First-principles data

Crystal, Space group, Case, Method, Remark, Result, experimental value
(001) KSe6U2 surface, Immm, "top layer half a plane of K, then 2 Se", r2SCAN+rVV10, -, surface energy σ 0.37 J m-2, -
Au3GeSr2, R-3m, -, GGA-PBEsol, -, mean atomic volume 21.9 Å³/atom, -
Sn4Ti6Zr, R-3m, -, r²SCAN, -, modulus of the Ti atomic spin moment with SO coupling 0.70 μB, -
C6H15NO4, C2, -, r2SCAN with spin–orbit coupling, -, valence-band spin splitting 1 meV; spin splitting ΔCB 0.00 meV, -
InScSe3Zn, Cmcm, -, r2SCAN+rVV10, without LO-TO splitting, top zone-centre optical mode 265 1/cm, -
L12 FePd3, -, ferromagnetic (001) planes stacked antiferromagnetically, MS1, -, DOS within ~0.4 eV of EF 0.840 states/eV per atom; highest spin magnetic moment among all atomic sites 3.541 μB; ΔE relative to the FM-initialized calculation 63.18 meV per Fe atom, "FePd3 (Cu3Au (L1_2) type, ordered, Pm-3m): ordered moment = 3 μB (for Fe, extrapolated to 0 K, neutron diffraction and magnetization)"
amorphous Ti77Ta23 oxide, -, -, r2SCAN+rVV10, a learned potential made the glass, density 5.113 g cm⁻³; tensile modulus 120 GPa; average coordination number of the cations 5.70; average bond length d_avg 1.949 Å; ΔE_form -3.22 eV/atom, -
(11-20) Ni3Pd surface, R-3m, slab thickness = 7.7 Å, MEAM (force field), -, surface energy σ 1.76 J m-2, -
CrPV, P-62m, -, r²SCAN, -, unsigned quadrupole coupling constant (QCC) of Cr 10.4 MHz; highest nuclear quadrupole resonance frequency of chromium 5.23 MHz, -
SrGaAlSe4, P4/nbm, holes, HSE06 with spin–orbit coupling, -, "Seebeck coefficient (1e+18 cm⁻³ doping, 600 K) 690 uV/K; Seebeck coefficient (1e+19 cm⁻³ doping, 600 K) 491 uV/K; Seebeck coefficient (1e+20 cm⁻³ doping, 600 K) 294 uV/K; Seebeck coefficient (1e+21 cm⁻³ doping, 600 K) 108 uV/K", -
Ba2InPd4Sn, P-3m1, -, r²SCAN, -, electric field gradient Vzz at Ba -13.9 ×10²¹ V/m²; Ba-site field-gradient asymmetry parameter 0.00; unsigned quadrupole coupling constant (QCC) of Ba 79.2 MHz; highest nuclear quadrupole resonance frequency of barium 39.6 MHz; electric field gradient Vzz at In 19.8 ×10²¹ V/m²; In-site field-gradient asymmetry parameter 0.00, -
SrNi2Ga5, Immm, -, r²SCAN, -, real part of the relative permittivity at 633 nm -8.3; imaginary relative permittivity (2nk) at 633 nm 19, -
F12MgTl2V3, C2/m, -, HSE, -, computed Eg (one spin channel) 6.79 eV, -
C5H5ClCuN3O2, P21/c, -, r2SCAN+rVV10, -, G-modulus 6.6 GPa; tensile modulus 17.8 GPa; Poisson's ratio (μ) 0.35; density 2.19 g cm⁻³; bulk modulus B 18.1 GPa; universal elastic anisotropy (AU) 3.8, -
delafossite copper indium oxide, -, "uniaxial [11-20] strain of +1.5%, laterally clamped", r²SCAN, without LO-TO splitting, top zone-centre optical mode 661 1/cm, "unstrained CuInO2 (3-layer polytype, R-3m): highest zone-centre phonon = 678 cm⁻¹ (powder, Raman)"
Cs2NaUCl6, Fm-3m, -, r2SCAN+U, -, me* (DOS) 3.0 m_0; electron effective density of states (Nc) at 300 K 1.3e+20 per cm³; E(next same-spin CB) − E(lowest CB) 0.00 eV; opposite-spin CB edge relative to the overall CB minimum 0.18 eV; hole DOS effective mass 24 m_0; hole effective density of states (Nv) at 300 K 2.9e+21 per cm³, -
Sc4TiZn5, P4/mmm, -, r²SCAN, -, C11 120 GPa; C12 72.6 GPa; C13 69.2 GPa; C33 125 GPa; C44 78.8 GPa; C66 83.0 GPa, -
PtSSe/HfSe2 vdW heterojunction, -, -, r2SCAN+rVV10 with HSE06 band edges, this method failed a lab check: barrier for holes, valence band offset Ev(HfSe2) − Ev(PtSSe) 0.151 eV, -
SrBi2SnS6, R3, -, r2SCAN+rVV10, -, computed band gap 1.33 eV, -
C-type chromium metaphosphate, -, -, r2SCAN+U, -, magnetic polarization J 0.23 T, -
SSeU, Pnma, +0.5% axial strain in the [100] direction, rVV10, -, mean atomic volume 22.8 Å³/atom, -
C4H5N3O5, Cmc21, -, r2SCAN+rVV10, -, distance to the convex hull 207 meV per atom; energy of cohesion 4.80 eV/atom; density 1.87 g cm⁻³, -
ZnAl2Se3Te, P1, "neutral Te vacancy, 35-atom cell, from the pure elements", MACE-MPA-0 (machine-learned potential), -, formation energy E_f 2.81 eV, -
Br6CeLi2Rb, R-3, -, r2SCAN+U, -, occupied Br 4p band centre relative to the VBM -2.37 eV, -